Simulation summary

LaO(OH) (space group P21)
functional: r²SCAN
ρ: 5.37 g/cm³
signed distance to the hull of all other phases (positive above): -29 meV atom⁻¹
energy of cohesion: 5.77 eV atom⁻¹
observed: LaO(OH) (monoclinic, P21/m): density = 5360 kg/m³

MgZn2O3 (space group I-4m2)
functional: GGA-PBEsol
V/N: 11.8 Å³ per atom

cubic BAs, (001) plane strained biaxially by +2.4%, remaining dimensions unchanged
functional: r²SCAN
hole effective mass (harmonic mean over directions): 0.208 m_e
E_strain: 16.05 meV atom⁻¹
average of the two in-plane principal stresses (tension taken as positive): 7.780 GPa

WSSe (space group P-3m1), nanosheet, 4 ML
functional: PBE+D3(BJ)
cleavage energy E_cl: 0.63 J m-2

PbAu2Cl8 (space group I422)
functional: r²SCAN+rVV10
enthalpy of formation: -0.75 eV atom⁻¹

BN (space group P-6m2), WC-type starting geometry
functional: r²SCAN+rVV10
remark: doubtful: it includes the strain energy of another functional's geometry
enthalpy of formation: 1.27 eV atom⁻¹
observed: BN (P63/mmc): formation enthalpy = -250 kJ/mol, or -1.3 eV/atom (298 K, NIST-JANAF thermochemical tables)

BaO (space group R3m)
functional: DD-r²SCANH with spin-orbit coupling
calculated energy gap: 4.30 eV
observed: BaO (phase not stated): band gap = 3.8 eV (123 to 303 K)

fluorite-type SrCl2 (space group Fm-3m), +1% isotropic strain within the (001) plane
functional: GGA-PBEsol
min. optical phonon freq. at Γ (imag. as negative): 138.0 cm⁻¹
directionally averaged lattice thermal conductivity κ_L at 300 K: 2.504 W m⁻¹ K⁻¹
κ_L perpendicular to c at 300 K: 2.500 W m⁻¹ K⁻¹
c-axis component of the lattice thermal conductivity tensor at 300 K: 2.512 W m⁻¹ K⁻¹
average κ_L at 300 K (isotopically pure): 2.521 W m⁻¹ K⁻¹
observed: unstrained SrCl2 (Fm-3m): thermal conductivity = 2.2074 W/(m K) (ceramic, 299.01 K, hot pressed with 3 vol% TiO2, corrected for TiO2 and radiation, radial heat flow), thermal conductivity = 2.2074 W/(m K) (ceramic, 299.01 K, 99% dense, hot pressed with 3 vol% TiO2, corrected for radiation and TiO2, radial heat flow), thermal conductivity = 2.3 W/(m K) (300 K)

PtGeO4 (space group I41md)
functional: r²SCAN
enthalpy of formation: -1.22 eV atom⁻¹

C54 TiSi2 (space group Fddd), at 8 GPa
functional: PET-OMAD-S (machine-learned potential)
remark: without LO-TO splitting
ω_max(Γ): 463 cm⁻¹

Cs2Ag3Cl (space group P-3m1), wavelength: 633, thickness: 10
functional: r²SCAN
lowest principal plasma energy: 0.36 eV
transparency bandwidth above the lowest plasmon energy: 0.42 eV
optical reflectivity at a wavelength of 633 nm: 64 %
localised surface plasmon Q factor (−ε_1/ε_2) for 633 nm light: 1.08
CIE L*: 80
CIELAB red–green component: -4

Ti5PtSb3 (space group P63/mcm)
functional: r²SCAN
enthalpy of formation: -0.66 eV atom⁻¹

NaZnSb (space group P4/nmm)
functional: HSEsol
total magnetic moment per atom: 0.00 μB per atom

LiZnN (space group F-43m), +3% biaxial strain in the (111) plane
functional: GGA-PBEsol
min. optical phonon freq. at Γ (imag. as negative): 288.6 cm⁻¹
directionally averaged lattice thermal conductivity κ_L at 300 K: 10.13 W m⁻¹ K⁻¹
κ_L perpendicular to c at 300 K: 9.692 W m⁻¹ K⁻¹
c-axis component of the lattice thermal conductivity tensor at 300 K: 11.01 W m⁻¹ K⁻¹
average κ_L at 300 K (isotopically pure): 11.04 W m⁻¹ K⁻¹

CoSBr (space group Pmmn)
functional: HSE
calculated min. direct gap: 1.30 eV

3C-SiC, uniaxial strain ε = -1% along [001]
functional: GGA-PBEsol
calculated energy gap: 1.11 eV
observed: unstrained SiC (3C, F-43m): band gap = 2.36 eV (300 K)

Nb3Si (space group I-4)
functional: r²SCAN
ρ: 7.47 g/cm³
signed distance to the hull of all other phases (positive above): 47 meV atom⁻¹
energy of cohesion: 6.44 eV atom⁻¹
DOS at the Fermi level: 0.69 per eV per atom
observed: Nb3Si (Ti3P type, P42/n): density = 7.53 g/cm³

mikasaite (Fe2(SO4)3), element: Fe
functional: r²SCAN+U+V
average linear-response Hubbard U (r2SCAN): 6.34 eV
r2SCAN linear-response inter-site V averaged over the ligands: 1.54 eV

NaNbO2F2 (space group Pc)
functional: r²SCAN
ρ: 3.88 g/cm³
energy of cohesion: 5.55 eV atom⁻¹

Dy2Sc3S6 (space group C2/c)
functional: r²SCAN
transparency bandwidth above the lowest plasmon energy: 0.00 eV
spectral width of the hyperbolic region: 0.00 eV
C*_ab: 30
CIE L*: 40
CIELAB red–green component: 30
CIE 1976 colour parameter b*: 4

TiSnS4 (space group P-3m1), neutral Sn vacancy, relative to the pure elements, supercell of 24 atoms
functional: PBE+D3(BJ)
defect formation energy: 3.51 eV

LaAu (space group Pm-3m)
functional: GGA-PBE
V/N: 27.1 Å³ per atom

K2CuBr4 (space group P4/mmm)
functional: LDA
V/N: 29.2 Å³ per atom

LaPd2 (space group P6/mmm)
functional: MACE-MPA-0 (machine-learned potential)
V/N: 22.7 Å³ per atom